Simulation summary

Task: estimate the PET-OMat-S (machine-learned potential) result for Fe4 Ni1 Pt5 in P4/mmm (remark: without LO-TO splitting).
Answer: ω<sub>max</sub>(Γ) 249 cm-1

Q: What does DFT-r2SCAN give for Ta3SiN4 in Pm-3m (remark: has imaginary modes; without LO-TO splitting)?
A: The ω<sub>max</sub>(Γ) is 455 cm-1.

Task: estimate the DFT-PBEsol result for Mo1 P1 in P-6m2 (+1.6% axial strain in the [1-100] direction) (remark: without LO-TO splitting).
Answer: ω<sub>max</sub>(Γ) 409 cm-1
In experiments on unstrained Mo1 P1 (P-6m2), the highest zone-centre phonon is 409 cm⁻¹ (single crystal, Raman at room temperature).

Q: What does DFT-HSE06 give for Ge1 Si1 Sn1 in P3m1 ((0001) plane strained biaxially by -1%) (remark: without LO-TO splitting)?
A: The ω<sub>max</sub>(Γ) is 466 cm-1.

Task: estimate the PET-OMat-S (machine-learned potential) result for Cd4MgZnSe5Te in Cm (-2% biaxial strain in the (001) plane) (remark: without LO-TO splitting).
Answer: ω<sub>max</sub>(Γ) 292 cm-1

Q: What does DFT-r2SCAN give for Ga1 S1 in Pnnm (+1% axial strain in the [100] direction) (remark: without LO-TO splitting)?
A: The ω<sub>max</sub>(Γ) is 399 cm-1.
In the lab, unstrained Ga1 S1 (β, P63/mmc) shows a highest zone-centre phonon of 360.7 cm⁻¹ (293 K, A1g, Raman-active modes, Raman scattering).

Q: What does DFT-HSE06 give for La1 Li1 S1 Te1 in R-3m ((10-10) plane strained biaxially by +1.5%) (remark: without LO-TO splitting)?
A: The ω<sub>max</sub>(Γ) is 304 cm-1.

Task: estimate the DFT-r2SCAN result for Ga1 O9 P3 in Cc (remark: without LO-TO splitting).
Answer: ω<sub>max</sub>(Γ) 1341 cm-1

Q: What does HSEsol give for ZnWO4 in P2/c (remark: without LO-TO splitting)?
A: The ω<sub>max</sub>(Γ) is 940 cm-1.
When ZnWO4 (P2/c) is measured, the highest zone-centre phonon is 906 cm⁻¹ (Raman spectroscopy).

Task: estimate the DFT-HSE06 result for MgBeZn2Te4 in R3m (-2.4% biaxial strain in the (10-10) plane) (remark: without LO-TO splitting).
Answer: ω<sub>max</sub>(Γ) 493 cm-1

Q: What does r²SCAN+rVV10 give for PdO2 in P-3m1 (remark: without LO-TO splitting)?
A: The ω<sub>max</sub>(Γ) is 594 cm-1.

Task: estimate the DFT (LDA) result for Cd2 Hg2 Se3 Te1 in P-4m2 (remark: without LO-TO splitting).
Answer: ω<sub>max</sub>(Γ) 187 cm-1

Q: What does DFT-PBEsol give for Al2 Ga1 In2 N5 in I-4m2 (remark: without LO-TO splitting)?
A: The ω<sub>max</sub>(Γ) is 712 cm-1.

Task: estimate the PET-OMat-S (machine-learned potential) result for Co1 Pt2 Si6 in P-3m1 (remark: without LO-TO splitting).
Answer: ω<sub>max</sub>(Γ) 384 cm-1

Task: estimate the DFT-PBEsol result for Sc3VP4 in P3m1 (remark: without LO-TO splitting).
Answer: ω<sub>max</sub>(Γ) 376 cm-1

Q: What does r²SCAN+rVV10 give for patronite VS4 in C2/c (remark: without LO-TO splitting)?
A: The ω<sub>max</sub>(Γ) is 570 cm-1.

Task: estimate the DFT-HSE06 result for Al1 As2 In3 Sb2 in C2 (under 2 GPa) (remark: without LO-TO splitting).
Answer: ω<sub>max</sub>(Γ) 352 cm-1

Q: What does rVV10 give for Ge1 Pb1 Se2 Sn2 Te2 in Pm (remark: without LO-TO splitting)?
A: The ω<sub>max</sub>(Γ) is 173 cm-1.

Task: estimate the r²SCAN+U result for Ba1 O14 P4 Ti2 in C2/c (remark: without LO-TO splitting).
Answer: ω<sub>max</sub>(Γ) 1242 cm-1

Q: What does DFT-r2SCAN give for Zr2FePdSb2 in I-42d (remark: without LO-TO splitting)?
A: The ω<sub>max</sub>(Γ) is 247 cm-1.

Q: What does DFT-r2SCAN give for Al3 Cu1 P2 Se2 in P-4m2 (remark: without LO-TO splitting)?
A: The ω<sub>max</sub>(Γ) is 455 cm-1.

Q: What does PET-OMat-S (machine-learned potential) give for Co1 Fe5 Ni6 in Cmmm (remark: without LO-TO splitting)?
A: The ω<sub>max</sub>(Γ) is 281 cm-1.

Q: What does DFT-r2SCAN give for CaGaP in Pnma (remark: has imaginary modes; without LO-TO splitting)?
A: The ω<sub>max</sub>(Γ) is 341 cm-1.

Task: estimate the DFT-r2SCAN result for rock-salt YN in Fm-3m (+0.8% biaxial strain in the (110) plane) (remark: without LO-TO splitting).
Answer: ω<sub>max</sub>(Γ) 205 cm-1

Q: What does PET-OMat-S (machine-learned potential) give for Ba2 Se3 in I4<sub>1</sub>md (remark: without LO-TO splitting)?
A: The ω<sub>max</sub>(Γ) is 245 cm-1.

Task: estimate the DFT-r2SCAN result for O3 W1 in P6<sub>3</sub>cm (remark: has imaginary modes; without LO-TO splitting).
Answer: ω<sub>max</sub>(Γ) 1055 cm-1

Task: estimate the r²SCAN, harmonic result for scheelite-type CaMoO<sub>4</sub> (remark: without LO-TO splitting).
Answer: ω<sub>max</sub>(Γ) 895 cm-1
Experiment gives it a highest zone-centre phonon of 877 cm⁻¹ (Raman spectroscopy).

Task: estimate the PET-OMat-S (machine-learned potential) result for Co1 Hf1 Ni1 Si2 in I-4m2 (remark: without LO-TO splitting).
Answer: ω<sub>max</sub>(Γ) 508 cm-1

Task: estimate the r²SCAN+U result for FeSnF6 in P-1 (remark: without LO-TO splitting).
Answer: ω<sub>max</sub>(Γ) 604 cm-1

Q: What does DFT-PBEsol give for As2 Ca1 Zn2 in P-3m1 ((0001) plane strained biaxially by -1%) (remark: without LO-TO splitting)?
A: The ω<sub>max</sub>(Γ) is 217 cm-1.

Q: What does DFT-HSE06 give for H4 Pt1 Sr2 in I4/mmm (remark: without LO-TO splitting)?
A: The ω<sub>max</sub>(Γ) is 2054 cm-1.

Q: What does MACE-MPA-0 (machine-learned potential) give for CdMgTe2 in Pmm2 (remark: without LO-TO splitting)?
A: The ω<sub>max</sub>(Γ) is 245 cm-1.